Calculated properties

AlSc3N4 [I4/mmm], +1% biaxial strain in the (001) plane, other dimensions held by GGA-PBE -> mh* (harmonic average over directions) 0.342 mₑ
Fe2Mn3O8 [C2/m] by r2SCAN meta-GGA -> mass per unit volume 4.56 g/cm³, energy relative to competing phases 18 meV/atom, cohesive energy 5.11 eV/atom
CrNi4Cl10 [Pnnm] by r2SCAN+U+rVV10 -> mass per unit volume 3.65 g/cm³, energy relative to competing phases 65 meV/atom
Cu3Au2 (001) [C2/m], 11.1 Å film by GGA-PBEsol -> calculated bandgap 0.00 eV
Al2GaInAsP2Sb [Pm] by WC (remark: doubtful: the gap is so narrow that the bands may be inverted) -> electron effective mass 0.12 mₑ
VK3S4 [Cmc2_1], no spin by GGA-PBE -> mass per unit volume 2.11 g/cm³, cohesive energy 3.70 eV/atom
InCuCs2Cl6 [I4/mmm] by HSE06 hybrid DFT -> calculated smallest valence-to-conduction band separation at the same k-point 1.46 eV
BaCdIn3 [I-4m2] by r2SCAN meta-GGA -> solar absorptance αs (flat surface) 40 %, plasmonic quality factor −ε1/ε2 at 250 nm 1.30, reflectance (250 nm) 64 %, visible light transmittance of a film 10 nm thick 19 %, 250 nm reflectivity contrast between light polarizations 13 points, middle principal plasma frequency normalised by the highest 1
OsS2 [P4_2/mnm] by r2SCAN meta-GGA -> average volume per atom 17.4 Å³/atom [measured: OsS2 (Pa-3): volume 14.79 Å³/atom (diffraction)]
Pd4Eu3La [Im-3m] by r2SCAN meta-GGA -> enthalpy of formation -0.71 eV/atom
alpha-Zr, +1.2% uniaxial strain along [11-20] by r2SCAN meta-GGA -> DOS within ~0.2 eV of EF 0.847 states/eV per atom, directionally averaged bare plasma frequency 4.049 eV, orientation-averaged ρλ product 14.49 10⁻¹⁶ Ω m², E_strain 1.066 meV/atom, stress along the uniaxial loading direction (positive for tension) 1.205 GPa
IrNaRb2F6 [Fm-3m] by r2SCAN meta-GGA -> shear modulus G 25.3 GPa, tensile modulus 65 GPa
Th2Bi2AsSe [P4mm] by GGA-PBEsol -> calculated bandgap 0.00 eV
BiIrY [F-43m] by PBEsol with the coupling to phonons -> electronic heat capacity coefficient γel 9.59 mJ/(mol K²)
La4N2Se3 [Pnnm], on the lattice of La4N2S3 by r2SCAN+D3(BJ)-ATM -> softest optical mode frequency at q = 0 (negative if unstable) 27.97 cm⁻¹
Bi2TeBr [R-3m] by HSE06 hybrid DFT -> calculated bandgap 0.00 eV
MnNi2O4 [Cmmm] by r2SCAN meta-GGA -> net magnetic moment μ 0.43 μB/atom
Sn5Si9 [R3m] by PET-OMAD-S (machine-learned potential) -> softest optical mode frequency at q = 0 (negative if unstable) 28.70 cm⁻¹
LiPF6 [R-3] by HSE06 hybrid DFT -> calculated bandgap 10.79 eV
HfS2 [P63mc] by r2SCAN+rVV10 -> mass per unit volume 5.93 g/cm³, energy relative to competing phases -83 meV/atom, cohesive energy 6.08 eV/atom [measured: HfS2 (hexagonal, P-3m1): density 6.03 g/cm³ (theoretical density)]
Al7Be8Co8Nb6 [Fm-3m] by GGA-PBEsol -> net magnetic moment μ 0.00 μB/atom
InCu2Y2 [Cmmm] by r2SCAN meta-GGA -> average volume per atom 21.4 Å³/atom
AlBeLi2NaS4 [C2/m] by r2SCANh -> calculated smallest valence-to-conduction band separation at the same k-point 4.33 eV, mass per unit volume 1.95 g/cm³, energy relative to competing phases 82 meV/atom
IrCu [P-6m2] by DFT-LDA -> enthalpy of formation 0.16 eV/atom